Laboratory data

When BaTiO3 (hexagonal, P63/mmc, 30 atoms per cell) is measured, the unit cell volume is 396.4 Å³, or 13.21 Å³ per atom.

Researchers measured YOCl (PbFCl type, P4/nmm, 6 atoms per cell) and found that its unit cell volume is 99.72 Å³, or 16.62 Å³ per atom.

When FeHO2 (Cmcm, 16 atoms per cell, 295 K) is measured, the unit cell volume is 149 Å³, or 9.31 Å³ per atom.

Researchers measured K2PtCl6 (Fm-3m, 36 atoms per cell) and found that its unit cell volume is 928.6 Å³, or 25.79 Å³ per atom.

Researchers measured GdH2 (β (fluorite), Fm-3m, 12 atoms per cell, 300 K) and found that its unit cell volume is 149.1 Å³, or 12.42 Å³ per atom.

Researchers measured Cu15Si4 (ε, cI76, I-43d, Z = 4) and found that its unit cell volume is 915.5 Å³, or 12.05 Å³ per atom.

When Ru6Th2C5 (P4/mbm, Z = 2) is measured, the unit cell volume is 347.6 Å³, or 13.37 Å³ per atom.

When NdTa7O19 (P-6c2, Z = 2, powder XRD) is measured, the unit cell volume is 669.2 Å³, or 12.39 Å³ per atom.

Researchers measured Ca3SnO (cubic antiperovskite, Pm-3m, 5 atoms per cell) and found that its unit cell volume is 112.7 Å³, or 22.54 Å³ per atom.

When Co (hcp, P63/mmc, 2 atoms per cell) is measured, the unit cell volume is 22.21 Å³, or 11.10 Å³ per atom.

Researchers measured BaSn (Cmcm, Z = 4) and found that its unit cell volume is 308.3 Å³, or 38.53 Å³ per atom.

Researchers measured C5H7ON5Cl2 (Pnma, 80 atoms per cell, 100 K, diffraction) and found that its unit cell volume is 869.1 Å³, or 10.86 Å³ per atom.